With r2SCAN, we obtain for Ta₂PtTi₃ (R3̄m, #166) a lowest q = 0 optical phonon frequency ν_opt (minus sign if imaginary) of 69.93 cm-1.
With r²SCAN + SOC, we obtain for Hf₂ZrNi₄Bi₄ (I4̄2m, #121) (remark: The undoped crystal's own electrons and holes change the coefficient by 10 μV/K or more up to 10¹⁸ per cm³ at 600 K and up to 10²⁰ at 900 K, and the second set's often at heavier doping and lower temperature too. Those values, of which some even have their sign reversed, hang on the gap, and on giving electrons and holes the same relaxation time. HSE06 gives these bands a gap of 0.63 eV) a Seebeck coefficient α at 300 K without doping of 85 uV/K, a Seebeck coefficient α at 600 K without doping of -65 uV/K and a Seebeck coefficient α at 900 K without doping of -124 uV/K.
With PET-MAD-S 1.6 (machine-learned potential), we obtain for SrLaIr (P3m1, #156) a heat of formation of -0.43 eV atom⁻¹.
With r2SCAN, we obtain for SrY₂H₈ (Immm, #71) a mean atomic volume of 10.3 Å^3/atom.
With r2SCAN, we obtain for Y₃Ni₂Zn₉ (Immm, #71) an Im ε_inter at ħω = 3 eV of 8.5 and an Im ε_inter at ħω = 5 eV of 7.1.
Calculations on CsWCl₆ (cesium hexachlorotungstate(V)) (R3̄, #148) with r²SCAN+U+rVV10 yield an E above hull of 8 meV atom⁻¹ and a ρ of 3.95 g/cc. Experiment gives CsWCl6 (C2/c) a density of 3.82 g/cm³ (single crystal).
Calculations on a neutral vacant Gd site (Va_Gd) in zircon-type gadolinium vanadate (gadolinium chemical potential at its upper limit) with r2SCAN yield an unrelaxed defect formation energy of 17.04 eV and a ΔM_tot of 6 μB.
Calculations on Cs₄(O₂)₆Br (Im3̄, #204) with r²SCAN shifted to the HSE06 gap yield an absorption coefficient at 589 nm from direct transitions of 0.00 per μm and an ideal solar cell efficiency η (thickness L = 0.5 μm, direct absorption) of 21.8 %.
Calculations on the junction between Ga₀.₅In₀.₅As and InP₀.₅₆₂₅As₀.₄₃₇₅ on InP(001) with HSE06 + SOC yield an electron barrier from Ga0.5In0.5As into InP0.5625As0.4375 of 0.088 eV, a hole barrier from Ga0.5In0.5As into InP0.5625As0.4375 of 0.157 eV, a calculated energy gap of Ga0.5In0.5As of 0.652 eV and a calculated energy gap of InP0.5625As0.4375 of 0.896 eV.
Calculations on Ag₂Zn₂AlGaTe₆ (P1, #1) with HSE06 yield a heat of formation of -0.49 eV atom⁻¹.
With r2SCAN, we obtain for Nb₂AuAl₃ (P6₃/mmc, #194) an Im ε_inter at ħω = 0.5 eV of 49, an Im ε_inter at ħω = 0.75 eV of 45, an Im ε_inter at ħω = 1 eV of 38, an Im ε_inter at ħω = 1.25 eV of 31, an Im ε_inter at ħω = 1.5 eV of 25 and an Im ε_inter at ħω = 2 eV of 25.
With r²SCAN+rVV10, we obtain for cubic InP(100) with an orthorhombic CsPbBr₃(010) overlayer an interfacial work of separation of 0.777 J/m2, a shortest film–substrate distance of 2.69 Å and an interfacial dipole of 0.513 eV.
With HSE06, we obtain for p-type carriers in TmCuGe (P6₃/mmc, #194) a Seebeck coefficient at 600 K and a carrier concentration of 1e+18 cm⁻³ of -21 uV/K, a Seebeck coefficient at 600 K and a carrier concentration of 1e+19 cm⁻³ of -21 uV/K, a Seebeck coefficient at 600 K and a carrier concentration of 1e+20 cm⁻³ of -20 uV/K and a Seebeck coefficient at 600 K and a carrier concentration of 1e+21 cm⁻³ of -13 uV/K.
With HSE06, we obtain for Rb₂MgH₄ (Pnma, #62) an optical dielectric constant of 2.67, an index of refraction (n) of 1.63, a birefringence Δn of 0.011, a normal-incidence reflectance below the band gap of 0.058 and an optical polarizability of 12.2 Å³ per formula unit.
With r²SCAN with HSE06 band edges, we obtain for a Mo atom occupying an As lattice site (Mo_As) in Mg₂AsN₃ (Cmc2₁, #36) a free-to-bound emission linewidth at 300 K (hole capture in charge state 0) of 0.60 eV.
Calculations on MgRh₃B (Imm2, #44) with r2SCAN yield a free-carrier plasma energy without interband screening of 4.91 eV, a minimum unscreened ħω_p over polarizations of 3.24 eV, a lowest plasmon energy of 15.67 eV, a −Re(ε)/Im(ε) at a wavelength of 633 nm of 0.28, an opaque-surface solar absorptance α_sol of 34 % and a visible light transmission (VLT) through a 10 nm film of 19 %.
With rVV10, we obtain for Ca₃Ga₃TaSi₂O₁₄ (CTGS) (P321, #150) an aggregate shear modulus of 34.3 GPa, a polycrystalline Young's modulus E of 93.0 GPa, a ν (polycrystalline) of 0.354, an elastic stiffness coefficient c11 of 150 GPa, an elastic stiffness coefficient c12 of 74.6 GPa and an elastic stiffness coefficient c13 of 77.0 GPa. In experiments on Ca3Ga3TaSi2O14 (P321), the C11 is 156.3 GPa (impedance and pulse-echo), the C12 is 83.15 GPa (4.2 K, ultrasonic pulse-echo) and the C13 is 85.5 GPa (impedance and pulse-echo).
With LAK, we obtain for TiPdZn₂ (F4̄3m, #216) a mean atomic volume of 15.2 Å^3/atom.
Calculations on InBPSb (R3m, #160) with LDA+SOC (remark: doubtful: the gap is so narrow that the bands may be inverted) yield a conduction-band effective mass of 0.31 m_0.
Calculations on MoSb₄O₁₂ (I4/mmm, #139) with r²SCAN+U yield an average Bader volume per Mo atom of 10.5 Å^3, an average Bader volume per Sb atom of 9.0 Å^3 and an average Bader volume per O atom of 13.8 Å^3.
With MACE-MPA-0 (machine-learned potential), we obtain for Ta₅Mn₃ (P4/mmm, #123) a polycrystalline shear modulus in the Voigt-Reuss-Hill approximation of 98.49 GPa, an E_Hill of 262.3 GPa, an elastic stiffness coefficient c11 of 420.7 GPa, an elastic stiffness coefficient c12 of 210.7 GPa, an elastic stiffness coefficient c13 of 174.2 GPa and an elastic stiffness coefficient c33 of 384.5 GPa.
With r2SCAN, we obtain for TaNiSi (Pnma) a heat of formation of -0.71 eV atom⁻¹.
Calculations on Al₄SnTe₇ (Pmn2₁, #31) with HSE06 yield a calculated E_g (direct) of 2.18 eV, a calculated E_gap with SO coupling of 2.06 eV and a calculated min. direct gap (incl. SOC) of 2.15 eV.
Calculations on ilmenite nickel titanate with PBE+U (remark: without LO-TO splitting) yield a highest phonon wavenumber at q = 0 (without LO–TO splitting) of 686 cm-1. As measured, it has a highest zone-centre phonon of 705 cm⁻¹ (powder, Raman spectroscopy).
With r2SCAN, we obtain for Y₃Pt₄Ge₆ (P2₁/m, #11) a ⟨ε_2^inter⟩ (λ = 800–2500 nm) of 28.7, an average 700–1350 nm optical absorption per particle volume for a small spherical nanoparticle in water of 7.3 μm² per μm³ and an average 400–700 nm optical absorption per particle volume for a small spherical nanoparticle in water of 15.0 μm² per μm³.
With r2SCAN, we obtain for LaCu₂Al₉ (I4₁/amd, #141) a ρ × λ (worst axis) of 20.4 ×10⁻¹⁶ Ω m².
Calculations on CuHf (Pm-3m) with LDA (VWN) yield an electronic density of states near the Fermi level (within about 0.2 eV) of 1.404 states/eV per atom and an average band velocity magnitude at E_F of 2.749 10⁵ m/s.
With r²SCAN+U, we obtain for BaMn₃(CO₃)₄ (R32, #155) a first-neighbor distance r(C–O) of 1.28 Å, a first-neighbor distance r(Mn–O) of 2.12 Å and a first-neighbor distance r(Ba–O) of 2.62 Å.
With HSE06, we obtain for Rb₂K₂HgP₂ (R3̄m, #166) a calculated electronic band gap of 1.52 eV.
Calculations on electron transport in Sr₃P₄O₁₃ (strontium tetraphosphate) (P1̄, #2) with r²SCAN + SOC yield a Seebeck coefficient at 900 K and a carrier concentration of 1e+18 cm⁻³ of -546 uV/K, a Seebeck coefficient at 900 K and a carrier concentration of 1e+19 cm⁻³ of -349 uV/K and a Seebeck coefficient at 900 K and a carrier concentration of 1e+20 cm⁻³ of -165 uV/K.
With r2SCAN, we obtain for CuAg4Ga7 (P-3m1) a spectral width of the hyperbolic regime of 0.00 eV and a mean imaginary part of the interband dielectric function from 800 to 2500 nm of 61.
Calculations on ZrAg₂ (P6/mmm, #191) with r2SCAN yield a current spin polarisation (positive for majority spin) of 0.00 %, an ω_p,min over all directions of 4.72 eV, an ω_p (maximum over directions) of 5.99 eV, a resistivity–mean free path product of 10.4 10⁻¹⁶ Ω m², a ρλ figure of merit along the optimum axis of 8.1 10⁻¹⁶ Ω m² and a ρλ figure of merit along the least favorable axis of 12.1 10⁻¹⁶ Ω m².